Computed values

Calculations on Ti3MoC4 in I4/mmm, No. 139 with r2SCAN yield a net spin moment of 0.00 μB/atom.
Calculations on Fe2MnGa in I4/mmm, No. 139 with r2SCAN yield a net spin moment of 2.26 μB/atom.
Calculations on CoPdAg2In in P3m1, No. 156 with WC yield a net spin moment of 0.39 μB/atom.
With r²SCAN+rVV10, we obtain for Mg3SbN in Pm-3m a net spin moment of 0.00 μB/atom.
Calculations on Co2FeSi in Fm-3m, No. 225 (-3.6% uniaxial strain along [001]) with OFR2 yield a net spin moment of 1.39 μB/atom. Experimentally, unstrained Co2FeSi (L2_1 Heusler, Fm-3m) has a saturation moment per atom of 1.492 μB (5 K, SQUID magnetometry).
With r²SCAN+rVV10, we obtain for Mn2RuAl3 in P4/mmm, No. 123 a net spin moment of 1.02 μB/atom.
With r²SCAN+U, we obtain for BaCr(PO4)2 in C2/m, No. 12 a net spin moment of 0.17 μB/atom.
Calculations on Cd2AsBr in I-42d, No. 122 with r²SCAN+rVV10 yield a net spin moment of 0.00 μB/atom.